{"formula": "Ti-Ta-Cr compound TiTa₂Cr", "sg": "P4/mmm", "xc": "SevenNet-l3i5 (machine-learned potential)", "lowest optical-branch frequency at the BZ center (negative for an imaginary mode) [cm-1]": 71.52}
{"formula": "CeEuP₂ (cerium europium phosphide)", "sg": "R-3m", "xc": "r²SCAN+rVV10", "saturation magnetization [T]": 0.81, "DOS spin polarization at E_F [%]": 100}
{"formula": "Cr3Rh", "sg": "Pm-3n", "case": "(111) surface, ending in half a plane of Cr over Rh", "xc": "r²SCAN", "scalar surface stress ½ Tr f (positive if tensile) [N/m]": 0.6}
{"formula": "Sn₂SiF₈", "sg": "C2/m", "xc": "r²SCAN+rVV10 shifted to the HSE06 gap", "refractive index at 589 nm at 26° to the c axis": 1.64, "refractive index n along [010] at λ = 589 nm": 1.67, "refractive index at 589 nm for light polarized at 10° to a": 1.68}
{"formula": "CoRhAsO6", "sg": "P-31c", "xc": "r²SCAN+U", "shear modulus G [GPa]": 84.8, "elastic modulus (E) [GPa]": 216, "Poisson's coefficient ν": 0.27, "crystal density [g/cm^3]": 6.00, "B [GPa]": 147, "universal anisotropy": 0.58}
{"formula": "AgCl₄F", "sg": "C2/c", "xc": "r²SCAN+rVV10", "mean atomic volume [A^3/atom]": 24.7}
{"formula": "Ti-Cu-Ga compound Ti₃Cu₂Ga", "sg": "P4/mmm", "case": "(101) surface, t_film = 10.8 Å", "xc": "LDA", "calculated energy gap [eV]": 0.00}
{"formula": "Ba₂SrMn₂O₈ (barium strontium manganese oxide)", "sg": "R-3m", "case": "(0001)-plane biaxial strain: +1.5%", "xc": "HSE", "lowest optical-branch frequency at the BZ center (negative for an imaginary mode) [cm-1]": -48.20}
{"formula": "Ba₃V₂O₇ (barium vanadium oxide)", "sg": "I4/mmm", "case": "(001) surface, top layer BaO, then VO₂, from the bulk band edges", "xc": "r²SCAN+U", "remark": "The ionisation energy lies outside the usual range, so it may be wrong", "surface ionization potential [eV]": 1.68}
{"formula": "FeS (iron(II) sulfide)", "sg": "P6₃/mmc", "xc": "SCAN+rVV10", "mean atomic volume [A^3/atom]": 12.4, "experiment": "FeS (P-62c): volume 15.08 Å³/atom (294 K, diffraction)"}
{"formula": "Ag₃TaSSe₃", "sg": "R3m", "case": "(11-20)-plane biaxial strain: +2%", "xc": "GGA-PBEsol", "calculated E_g^dir [eV]": 2.083}
{"formula": "Ta₂Si (ditantalum silicide)", "sg": "P-3m1", "xc": "HSE", "density of states N(E) averaged over approximately E_F ± 0.2 eV [states/eV per atom]": 0.275, "mean Fermi speed [10⁵ m/s]": 5.297}
{"formula": "zinc gallate spinel", "xc": "HSE", "lowest optical-branch frequency at the BZ center (negative for an imaginary mode) [cm-1]": 135.4}
{"formula": "Sr₄Nb₂O₉ (strontium niobium oxide)", "sg": "P1", "xc": "r²SCAN", "energy separation ΔE to the next valence band [eV]": 0.05}
{"formula": "HgCdTe2", "sg": "R3m", "case": "(11-20) surface", "xc": "r²SCAN+rVV10", "specific surface energy [J m⁻²]": 0.31}
{"formula": "ordered Cr₂Se₁.₅S₁.₅", "sg": "R3", "case": "at 300 kelvin", "xc": "r²SCAN", "lattice component of thermal conductivity (κ_l) [W/(m K)]": 9.1, "lattice thermal conductivity κ_pure of isotopically pure material [W/(m K)]": 9.3, "lattice thermal conductivity at a grain size of 100 nm [W/(m K)]": 5.1, "thermal diffusivity of the lattice [mm²/s]": 4.5, "isochoric heat capacity Cv [MJ/(m³ K)]": 2.01, "mode-heat-capacity-weighted average anharmonic linewidth as a percentage of frequency": 0.61}
{"formula": "AgCuHgGeTe₄", "sg": "I-4", "case": "substitutional In on the Ge site (InGe), substituted fraction x = 1/4", "xc": "PET-OMat-S (machine-learned potential)", "substitution energy [eV]": -0.59}
{"formula": "Ga₂Al₃P₂Sb₃", "sg": "R3m", "xc": "GGA-PBEsol", "shear sound speed (polycrystalline) [km/s]": 2.877, "Debye temperature from elastic constants [K]": 324.8}
{"formula": "BaLu₂O₄ (barium lutetium oxide)", "sg": "Pnma", "case": "at 600 kelvin", "xc": "r²SCAN", "lattice component of thermal conductivity (κ_l) [W/(m K)]": 3.5, "lattice thermal conductivity κ_pure of isotopically pure material [W/(m K)]": 3.5, "lattice thermal conductivity at a grain size of 100 nm [W/(m K)]": 2.8, "thermal diffusivity of the lattice [mm²/s]": 1.3, "isochoric heat capacity Cv [MJ/(m³ K)]": 2.67, "mode-heat-capacity-weighted average anharmonic linewidth as a percentage of frequency": 4.7}
{"formula": "La₃CuO (lanthanum copper oxide)", "sg": "Pnma", "xc": "r²SCAN", "bulk modulus [GPa]": 64}
{"formula": "BeCdGe₂As₄", "sg": "I-42m", "xc": "HSE", "total magnetic moment per atom [μB per atom]": 0.00}
{"formula": "Rb₂PtC₂ (rubidium platinum carbide)", "sg": "P-3m1", "case": "(10-10) surface", "xc": "r²SCAN", "surface ionization potential [eV]": 1.60}
{"formula": "cubic GaSb(110)/cubic InAs(110) stack", "xc": "r²SCAN+rVV10", "remark": "this method missed its lab check", "barrier height for electrons going from InAs to GaSb [eV]": 0.86, "experiment": "the interface of GaSb with InAs: conduction band offset 0.88 eV (in size)"}
{"formula": "(NS₂)(AsF₆) (dithionitronium hexafluoroarsenate)", "sg": "C2/m", "xc": "rev-vdW-DF2", "mean atomic volume [A^3/atom]": 16.0}